Calculated properties

DFT-LDA run on half-Heusler TiNiSi, +1.2% uniaxial deformation along [001] (remark: doubtful) finished: uniaxial stress (tension positive) = 2.826 GPa
HSEsol run on K3InP2 in #72 finished: theoretical smallest direct gap = 1.55 eV, density = 2.65 g/cm³, energy relative to competing phases = -28 meV/atom [experimental value: density = 2.58 g/cm³ (orthorhombic, X-ray density)]
r2SCAN meta-GGA run on ScPtZn in #107 finished: ΔEf = -0.91 eV/atom
r2SCAN meta-GGA run on BaMn3CuP3 in Cmmm finished: ΔEf = -0.77 eV/atom
DFT (PBEsol) run on TiNiGe half-Heusler, at p = 3 GPa (remark: without LO-TO splitting) finished: maximum zone-center phonon frequency (no LO-TO splitting) = 298 cm-1
r2SCAN meta-GGA run on TaP in #187, constrained to the MoP lattice finished: ρph(300 K) in the ab plane = 20.31 μΩ-cm, phonon-limited electrical resistivity ρc at 300 K = 9.135 μΩ-cm, electron-phonon coupling constant λ = 0.081, mean free path of electrons at 300 K = 30.29 nm [experimental value: unstrained TaP (I41md): resistivity = 77.98 μΩ cm (single crystal, in the basal plane, 300 K, dc transport in a PPMS)]
PET-MAD-S 1.6 (machine-learned potential) run on LiF finished: volume per atom = 8.0 Å³ per atom [experimental value: volume = 8.17 Å³/atom (diffraction)]
DFT (PBEsol) run on BaPdH3 in #127 finished: volume per atom = 12.4 Å³ per atom
HSE06 hybrid DFT run on K3CuC4 in #166 finished: theoretical Eg = 3.98 eV
r²SCAN+U run on Sr2CoIrO6 in #2 finished: volume per atom = 12.3 Å³ per atom
optB86b-vdW run on SnI2 in #12 finished: theoretical Eg = 1.45 eV [experimental value: band gap = 2.4 eV]
RPBE run on ZnO in #216, +1.5% (111) biaxial strain finished: volume per atom = 13.0 Å³ per atom [experimental value: unstrained ZnO (P63mc): volume = 11.90 Å³/atom (293 K, diffraction)]
r²SCAN+rVV10 run on Na2SrV4O12 in P4/nbm (remark: doubtful: it includes the strain energy of another functional's geometry) finished: ΔEf = -2.68 eV/atom
Stillinger-Weber (force field) run on zinc-blende CdS finished: volume per atom = 24.8 Å³ per atom [experimental value: volume = 24.81 Å³/atom (diffraction)]
DFT (PBEsol) run on VSiC2 in R3m, (11-20) surface, 7.7 Å film finished: mean nearest-neighbor separation = 1.854 angstrom, film thickness (nucleus to nucleus) = 6.216 angstrom, shortest interatomic distance = 1.795 angstrom
HSE03 run on CoO2, free-standing 2D crystal finished: highest spin magnetic moment among all atomic sites = 1.144 μB
DFT (PBE) run on Li10Be2O7 in #2 finished: density = 2.07 g/cm³, E_coh = 4.39 eV/atom
the learned potential PET-MAD (on structures that it relaxed and DFT didn't) run on Li4TiS4 in #121, ion: Li, by: vacancy finished: Li vacancy migration barrier from a machine-learned potential = 0.24 eV, Em(V_Li) for 3D percolation (MLIP) = 0.36 eV
DFT (PBE) run on NaPdF3 in #63 finished: density = 3.41 g/cm³, energy relative to competing phases = 34 meV/atom, E_coh = 3.48 eV/atom
DFT (PBEsol) run on Co2NiPtGe2Si2 in #25, superlattice, 1/1 stacking finished: highest spin magnetic moment among all atomic sites = 0.449 μB
r2SCAN meta-GGA run on SrCuSi3 in #107 finished: density = 4.36 g/cm³, energy relative to competing phases = 70 meV/atom, E_coh = 4.22 eV/atom, D(EF) = 0.19 per eV per atom
r2SCAN meta-GGA run on BaPbF6 in #12 finished: ΔEf = -2.95 eV/atom
r²SCAN+rVV10 run on BeSnF4 in P21/m finished: density = 4.07 g/cm³, energy relative to competing phases = 7 meV/atom, E_coh = 4.79 eV/atom
r²SCAN+U, with Gd³⁺ and U = 5 eV run on hexagonal Gd2O3 in P-3m1, U: 5, valence: 3 finished: electronic band gap from Hubbard-corrected r2SCAN with 4f states included = 4.16 eV
DFT (PBEsol) run on LiAg2Br3 in #65, (1 0 0) surface plane, 8.4-Å-thick slab finished: surface EA = 4.18 eV
r2SCAN meta-GGA run on LuNbO4 in #141 finished: volume per atom = 14.0 Å³ per atom
PBE+D3(BJ) run on In2TeSe, free-standing 2D crystal, bilayer, 0° twist, Se atop Te finished: binding energy per unit area between the two layers = 0.185 J m-2
r2SCAN meta-GGA run on ScFe4Si2 in #58, ISPIN = 1 finished: density = 6.30 g/cm³, E_coh = 4.71 eV/atom, D(EF) = 1.45 per eV per atom
a study of an altermagnet's splitting in HSE06 (with r²SCAN's k-mesh correction) run on SrCdOsO5 in C2/c (remark: from a coarse k-mesh) finished: HSE06 mean altermagnetic band splitting = 0.055 eV
PBE+D3(BJ) run on WMoSe4 in #8, free-standing 2D crystal, 1L nanosheet finished: cleavage energy = 0.57 J m-2
PBE+D3(BJ) run on rock-salt NaBr in Fm-3m, -2.4% biaxial strain in the (001) plane finished: hole eff. mass (directional harmonic avg.) = 0.929 m_e, E_strained − E_unstrained = 5.896 meV/atom, direction-averaged in-plane stress σip (positive for tension) = -1.642 GPa
r²SCAN+rVV10 run on ThNI in #166 finished: average electron effective mass = 0.68 m_e